At the r2SCAN+rVV10 with HSE06 band edges level, a substitutional N impurity at the S site in ScAsS₃ (space group Pnma) (Wyckoff 4c, x = 0.3, y = 0.25, z = 0.21) shows a (1-/1+) transition level above the valence band of 0.56 eV and a (1-/1+) transition level below the conduction band of 1.03 eV.
At the HSE12s level, Ga₂In (space group R3̄m) shows a calculated bandgap of 0.00 eV.
According to r2SCAN with HSE06 band edges, a missing Cu atom in Ga₂CuAgO₄ (space group P6̄m2) (at the allowed chemical potentials that minimize its formation energy) has an E_form (E_F at midgap) of 0.72 eV.
At the r2SCAN level, the (100) surface of CaMgIn (space group P4/nmm) (17.8 Å film) shows an average nearest-neighbour interatomic distance of 3.091 angstrom, a slab thickness between the outermost nuclei of 15.60 angstrom and a separation of the closest pair of atoms of 2.981 angstrom.
According to PET-OMat-S (machine-learned potential), Cr₇Ge (space group Pm3̄) ((001) biaxial strain, ε = -0.5%) (remark: without LO-TO splitting) has a highest-frequency Γ mode without LO–TO splitting of 318 cm⁻¹.
At the r2SCAN level, CaB₂O₄ (calcium metaborate) (space group P2₁) shows a calculated bandgap of 7.13 eV.
According to r2SCAN, MgZr4Cu (space group P4/mmm) has a bulk modulus B of 82 GPa.
According to r2SCAN, Ta2Mo4C3 (space group C2/m) (-1.6% biaxial strain in the (001) plane) has an average DOS within approximately ±0.2 eV of the Fermi level of 0.402 states/eV per atom, an energy relative to the unstrained structure of 10.33 meV per atom and a mean in-plane stress σ_∥ (positive = tensile) of -8.348 GPa.
According to r2SCAN+U, MnCu₂O₄ (space group Fdd2) has an enthalpy of formation of -1.04 eV atom⁻¹.
At the r2SCAN level, LaScZn2In2 (space group P3m1) shows a ρλ along the worst axis of 128 ×10⁻¹⁶ Ω m².
At the r2SCAN level, MoYN₂ (space group P6₃/mmc) shows an atomic volume of 11.8 Å^3/atom.
According to HSE06 + spin-orbit coupling, n-type conduction in VSnAgO₅ (space group C2/c) has an absolute Seebeck coefficient S(T = 600 K) at doping level N = 1e+18 cm⁻³ of -607 μV K⁻¹, an absolute Seebeck coefficient S(T = 600 K) at doping level N = 1e+19 cm⁻³ of -409 μV K⁻¹, an absolute Seebeck coefficient S(T = 600 K) at doping level N = 1e+20 cm⁻³ of -218 μV K⁻¹ and an absolute Seebeck coefficient S(T = 600 K) at doping level N = 1e+21 cm⁻³ of -71 μV K⁻¹.
According to r2SCAN, Al₃Ga₅Ba₂ (space group P4̄m2) has a Ba 5d PDOS at E_F (states/eV/Ba atom) of 0.17, a Ga 4s PDOS at E_F (states/eV/Ga atom) of 0.042, a Ga 4p PDOS at E_F (states/eV/Ga atom) of 0.20 and an Al 3p PDOS at E_F (states/eV/Al atom) of 0.19.
At the r2SCAN level, La₆C₂NF₃ (space group C2/m) shows a wavelength of the dip in reflectivity of 480 nm and a dip reflectance of 18 %.
According to r2SCAN, MnZnCu₂S₄ (space group I4̄2m) has a wavelength of the dip in reflectivity of 670 nm and a dip reflectance of 2 %.
At the v2-sregTM level, the AlRu₃Ta₄ (1 1 0) surface (space group P4/mmm) (t_film = 10.6 Å) shows a calculated bandgap of 0.00 eV.
At the r2SCAN+rVV10 level, C4H8AgN3S (space group P21/m) shows an average QTAIM charge of Ag of 0.49 e, an average QTAIM charge of C of 0.61 e, an average QTAIM charge of N of -1.36 e, an average QTAIM charge of H of 0.16 e and an average QTAIM charge of S of -0.15 e.
According to r2SCAN, SrFe2As2 (space group I4/mmm) has a highest Γ-point phonon frequency without LO–TO splitting of 256 cm⁻¹, a lowest optic-mode frequency ω_opt,min of 95 cm⁻¹ and a frequency of Sr vibrating in phase with its periodic images of 85.6 cm⁻¹. When SrFe2As2 (I4/mmm) is measured, the highest zone-centre phonon is 264 cm⁻¹ (tetragonal ThCr2Si2 type, 300 K, polarized Raman scattering).
According to HSE06, the Pd₃K₂Te₄ (0 0 1) surface (space group Fmmm) (t_film = 13.5 Å) has an average nearest-neighbour interatomic distance of 2.877 angstrom, a slab thickness between the outermost nuclei of 10.69 angstrom and a separation of the closest pair of atoms of 2.614 angstrom.
According to r2SCAN+rVV10 with HSE06 band edges, a missing Hg atom in In₄HgAs₄Se (space group R3m) (at the allowed chemical potentials that minimize its formation energy) has an E_form (E_F at midgap) of 2.00 eV.
According to r2SCAN+rVV10, ZrTe₂ (0001) [P3̄m1] grown on InSe (0001) [R3m] has a smallest cross-interface atomic separation of 3.86 angstrom and an interface dipole potential of -0.0488 eV.
According to r2SCAN+rVV10, Ni(IO₃)₂·4H₂O (space group P2₁/c) has a pressure coefficient of the band gap dE_g/dP of -41.6 meV/GPa, a calculated hydrostatic deformation potential of the gap (dE_g/dlnV) of 1.06 eV, a calculated direct-gap volume deformation potential a_V of 1.09 eV, a slope of ln(magnetic moment) vs. ln(volume) of -0.01 and a bulk modulus of 25.6 GPa.
According to r2SCAN, NaGaSi2O6 (space group C2/c) has a modulus of elasticity in shear of 75 GPa and a Young's modulus E of 188 GPa.
According to r2SCAN+rVV10, Bi₂KCl₈ (space group Cmmm) has a smallest chlorine–chlorine separation d_min of 2.59 angstrom, a Bi–Cl nearest-neighbor distance of 2.72 angstrom and a K–Cl nearest-neighbor distance of 3.32 angstrom.